Computed values

r2SCAN run on CsGaAsH in No. 156 finished: heat of formation = -0.47 eV/atom
SevenNet-0 (machine-learned potential) run on LiAuBr2 in R-3m finished: heat of formation = -0.92 eV/atom
r2SCAN run on Co2Ge in No. 62 finished: heat of formation = 0.01 eV/atom
r2SCAN run on Ba3Pt2 in No. 167 finished: heat of formation = -0.75 eV/atom
RPBE run on CaMg2 in P63/mmc finished: heat of formation = -0.12 eV/atom; vs expt.: formation enthalpy = -39.4 kJ/mol (by acid solution calorimetry)
r2SCAN run on EuTiCr3As5 in No. 156 finished: heat of formation = -0.72 eV/atom
r2SCAN run on Pd2PtB in No. 44 finished: heat of formation = -0.24 eV/atom
r2SCAN run on SrInPuO6 in No. 163 finished: heat of formation = -2.40 eV/atom
r2SCAN run on Y4GaTeS2 in No. 10 finished: heat of formation = -1.68 eV/atom
r2SCAN run on Fe3Al2Si in No. 194 finished: heat of formation = -0.27 eV/atom
r2SCAN run on NiIr8 in No. 139 finished: heat of formation = 0.03 eV/atom
PBEsol run on FeGaO4 in No. 109 finished: heat of formation = -1.38 eV/atom
TM run on HgZn3S3Se in No. 156 (remark: doubtful: it includes the strain energy of another functional's geometry) finished: heat of formation = -0.55 eV/atom
r2SCAN run on Ni3Te2 in No. 63 finished: heat of formation = -0.10 eV/atom
r2SCAN run on Sc11Ir4Sn9 in No. 65 finished: heat of formation = -0.77 eV/atom
r2SCAN run on YNiAl5 in No. 123 finished: heat of formation = -0.48 eV/atom
PBEsol run on Al3BP4 in No. 25 finished: heat of formation = -0.40 eV/atom
r2SCAN run on ZnGaAlSe4 in No. 82 finished: heat of formation = -0.87 eV/atom
SOGGA run on HgCdSeTe in No. 42 finished: heat of formation = -0.27 eV/atom
r²SCAN+rVV10 run on Y2Mn2Te5 in No. 8 finished: heat of formation = -1.17 eV/atom
r2SCAN run on Heusler Co2MnSi finished: heat of formation = -0.49 eV/atom; vs expt.: formation enthalpy = -169.6 kJ/mol (powder, 298 K, high-temperature direct synthesis calorimetry)
r2SCAN run on Pd3AgGe in No. 14 finished: heat of formation = -0.34 eV/atom
OFR2 run on Ga3Al4As7 in No. 160 (remark: doubtful: it includes the strain energy of another functional's geometry) finished: heat of formation = -0.48 eV/atom
LAK run on Zr2AgCu in No. 99 finished: heat of formation = -0.05 eV/atom
r2SCAN run on MgVPd2 in No. 123 finished: heat of formation = -0.44 eV/atom
PBEsol run on LaSnO in P4/nmm finished: heat of formation = -2.25 eV/atom
r2SCAN run on Sr4PdPt3 in Pmm2 finished: heat of formation = -0.81 eV/atom
MS1 run on RuAl2 in Fddd finished: heat of formation = -0.75 eV/atom
r²SCAN+rVV10 run on MgGa2Se2S2 in R-3m finished: heat of formation = -1.04 eV/atom
r²SCAN+U run on BaAg2CuV2O8 in No. 2 finished: heat of formation = -1.93 eV/atom
r²SCAN+rVV10 run on 4Ha-NbSe2 finished: heat of formation = -0.99 eV/atom
optB88-vdW run on PtPbSeTe in No. 31 finished: heat of formation = -0.24 eV/atom